With HSE06 hybrid DFT, we obtain for As substituting for Al in amorphous zirconium-aluminum-oxygen (18.2 at.% Zr, 18.2 at.% Al and 63.6 at.% O) (mean value for the sites sampled) (remark: this method failed its lab check; a learned potential made the glass) a charge-state transition level (2+/0) referenced to the VBM of 2.42 eV and a charge-state transition level (2+/0) under the CBM of 2.86 eV.
With HSE06 with spin–orbit coupling, we obtain for CB electrons in HgBr2 (space group P-3m1) a highest power factor normalised by the relaxation time at 900 K with a Seebeck coefficient of magnitude no less than 100 microvolts per K of 11 ×10¹⁰ W/(m K² s).
Calculations on the (001) surface of LaCuO3 (space group P21/c) (12.5 Å film) with r2SCAN meta-GGA yield a theoretical E_gap of 1.23 eV.
With r2SCAN meta-GGA, we obtain for spinel WNa2O4 a shear modulus of 34 GPa and a Young modulus of 86 GPa.
With r2SCAN meta-GGA, we obtain for CuCa2P (space group Amm2) (remark: metallic, and in good metals electrons carry most of the heat) a K/G of 1.51, a longitudinal speed of sound of 5.54 km s⁻¹, a transverse elastic wave velocity vt of 3.28 km s⁻¹, a vm of 3.64 km s⁻¹, a θ_Debye of 384 K and a minimum phonon thermal conductivity of 0.85 W/mK.
With r2SCAN meta-GGA, we obtain for Ni 2p core electrons in Sn4Ni3 (space group C2/m) (reference: NiAl, in space group 221) a Fermi-level-referenced binding energy (BE) of 852.53 eV, a XPS chemical shift of -0.27 eV, an initial-state shift of -0.24 eV and a core-level shift due to final-state effects of -0.03 eV.
With r2SCAN+rVV10, we obtain for SbAsSe3 (space group P21/m) a mean Bader atomic volume of antimony of 22.5 Å3, a mean Bader atomic volume of arsenic of 20.1 Å3 and a mean Bader atomic volume of selenium of 29.1 Å3.
With HSE06 hybrid DFT, we obtain for SrGaAlSe4 (space group P4/nbm) a theoretical E_gap of 2.76 eV.
Calculations on BiSrKCl6 (space group P-31c) with r2SCAN+rVV10 yield a maximum phonon frequency of 253 cm-1, a maximum ωLO(Γ) of 250 cm-1, an arithmetic mean of the phonon frequencies of 126 cm-1, a Debye temperature ΘD based on the mean phonon frequency ⟨ω⟩ of 241 K, a largest phonon band gap of 9 cm-1 and a zero-point energy correction of 23.4 meV atom⁻¹.
Calculations on V4OF11 (space group C2) with r2SCAN+U yield a principal EFG component Vzz at the O site of 0.54 ×10²¹ V/m², an EFG asymmetry (O) of 0.92, an unsigned quadrupole coupling constant (QCC) of O of 0.335 MHz and a highest-frequency O NQR line of 0.090 MHz.
Calculations on C12H12F12 (space group P-1) with r2SCAN+rVV10 shifted to the HSE06 gap yield a RI (long-wavelength limit) of 1.50, an electronic dielectric constant of 2.24, a RI at 589 nm of 1.50, a long-wavelength birefringence of 0.020, a Δn at 589 nm of 0.020 and an Abbe coefficient of 92.
With r2SCAN+U, we obtain for ScMnKF6 (space group P-31c) a Mn magnetic moment of 4.28 Bohr magnetons.
Calculations on Er5B2O6F9 (space group C2/c) with r2SCAN meta-GGA yield an electron occupation of the 2p subshell per fluorine atom of 5.6 and a mean energy of the filled fluorine 2p states measured from the valence band edge of -3.06 eV.
Calculations on K3NaTh2O6 (space group C2/c) (at 300 K) with r2SCAN meta-GGA yield a lattice thermal conductivity (kL) of 1.7 W/mK, an isotopically pure lattice thermal conductivity of 1.7 W/mK, a lattice contribution to the thermal conductivity with 100 nm grains of 1.4 W/mK, a thermal diffusivity due to phonons of 0.84 mm²/s, a constant-volume heat capacity of 2.06 MJ/(m³ K) and an anharmonic phonon line width in % of frequency (heat-capacity-weighted average) of 3.9.
With r2SCAN+DMFT at 600 K, paramagnetic, we obtain for Ru2InO6 (space group P4_2/mnm) (double counting: following, bands: r2scan, kelvin: 600) an energy gap from paramagnetic DMFT of 0.0 eV, a DMFT local moment m_loc on long timescales of 0.89 Bohr magnetons and a DMFT instantaneous local magnetic moment of 1.83 Bohr magnetons.
Calculations on AgSc3N (space group Pm-3m) with r2SCAN meta-GGA yield a maximum local moment m_max of 0.14 Bohr magnetons, a μ_0M_s of 0.16 T, a magnitude of the spin polarization at the Fermi level of 62 % and an energy by which FM order is favored over the best competing order of 19 meV per magnetic atom.
With DFT-LDA, we obtain for Hg2Mg3Se5 (space group I-4m2) (+0.75% biaxial strain parallel to (001)) a harmonic average of the effective mass of holes over crystal directions of 0.290 m₀.
With r2SCAN+U, we obtain for Ga2MnMgO6 (space group R3) (at a temperature of 600 K) a cubic-to-harmonic force ratio in percent at classical thermal displacements of 19, a Γ_4ph as a percentage of Γ_total for heat-carrying phonons of 8 and a Wigner coherence term as a percentage of total κL of 11.
Calculations on SnFeLa2O6 (space group R-3) with HSE06 hybrid DFT yield a largest sphere-integrated Fe moment magnitude of 3.49 Bohr magnetons.
With PET-OMAD-S (machine-learned potential), we obtain for CdPb3STe3 (space group R3m) a frequency of the lowest Γ-point optical mode (negative values denote imaginary frequencies) of 38.18 cm-1.
Calculations on KBS4O12Cl4 (space group Cc) with r2SCAN meta-GGA yield a principal EFG component Vzz at the K site of -0.97 ×10²¹ V/m², an EFG asymmetry (K) of 0.84, an unsigned quadrupole coupling constant (QCC) of K of 1.41 MHz, a highest-frequency K NQR line of 0.782 MHz, a principal EFG component Vzz at the B site of -0.105 ×10²¹ V/m² and an EFG asymmetry (B) of 0.44.
Calculations on Fe2Co3Ni2 (space group R3m) (on the lattice of Ru2Co3Ni2) with r2SCAN meta-GGA yield a D(E) averaged from about 0.2 eV below to about 0.2 eV above EF of 1.140 states/eV per atom, a degree of spin polarisation around EF of -76.20 % and a maximum local spin moment of 2.973 Bohr magnetons.
With r2SCAN meta-GGA, we obtain for amorphous BNH (atomic ratio B:N:H = 43:30:27, ρ = 2.879 g/cm³) (remark: a learned potential made the glass) a static relative permittivity εr of 8.93.
Calculations on NiMn3Sn2(PO4)6 (space group P1) with HSE06 hybrid DFT yield a largest sphere-integrated Mn moment magnitude of 4.08 Bohr magnetons and a largest sphere-integrated Ni moment magnitude of 1.73 Bohr magnetons.
Calculations on Ga3PtCa (space group Cmcm) with r2SCAN meta-GGA yield a real dielectric function ε1(633 nm) of -2.3 and an imaginary dielectric function ε2(633 nm) of 21.
Calculations on electrons in InSe (space group I4/mmm) with HSE06 with spin–orbit coupling yield a thermoelectric power at 600 K and a carrier density of 1e+18 cm⁻³ of -44 μV K⁻¹, a thermoelectric power at 600 K and a carrier density of 1e+19 cm⁻³ of -132 μV K⁻¹, a thermoelectric power at 600 K and a carrier density of 1e+20 cm⁻³ of -156 μV K⁻¹ and a thermoelectric power at 600 K and a carrier density of 1e+21 cm⁻³ of -41 μV K⁻¹.
Calculations on CrOF (space group Pmmn) with r2SCAN+U+rVV10 yield a m*_DOS,h of 3.0 m₀, an effective density of states in the valence band at 300 K of 1.3e+20 cm^-3 and a VB1–VB2 splitting in the spin channel of the VBM of 0.64 eV.
Calculations on Pt3RhCo4 (space group C2/m) with r2SCAN meta-GGA yield an EFG asymmetry (Rh) of 0.95.
With r2SCAN+rVV10, we obtain for AgGe2Te4 (space group P-42m) a real dielectric function ε1(633 nm) of 8.6 and an imaginary dielectric function ε2(633 nm) of 8.4.
Calculations on Cu6NaKS4 (space group C2/m) with DD-r2SCANH with spin-orbit coupling yield a theoretical E_gap of 1.57 eV.
Calculations on orthorhombic BaSi2 with r2SCAN+rVV10 yield a formation energy from the elements of -0.47 eV/atom. Experimentally, it has a formation enthalpy of -140 kJ/mol (powder, Knudsen effusion vapour pressures).
With r2SCAN meta-GGA, we obtain for GaAg2BaGe (space group P4/nmm) a bare conduction-electron plasma energy Ep of 4.54 eV, a lowest of the three principal unscreened plasma energies of 3.72 eV, a position of the lowest plasmon resonance of 11.18 eV, a plasmonic FOM (−Re ε/Im ε) at 633 nm of 0.71, an absorptance averaged over the solar spectrum in the opaque limit of 36 % and a visible light transmittance of a 10 nm film of 43 %.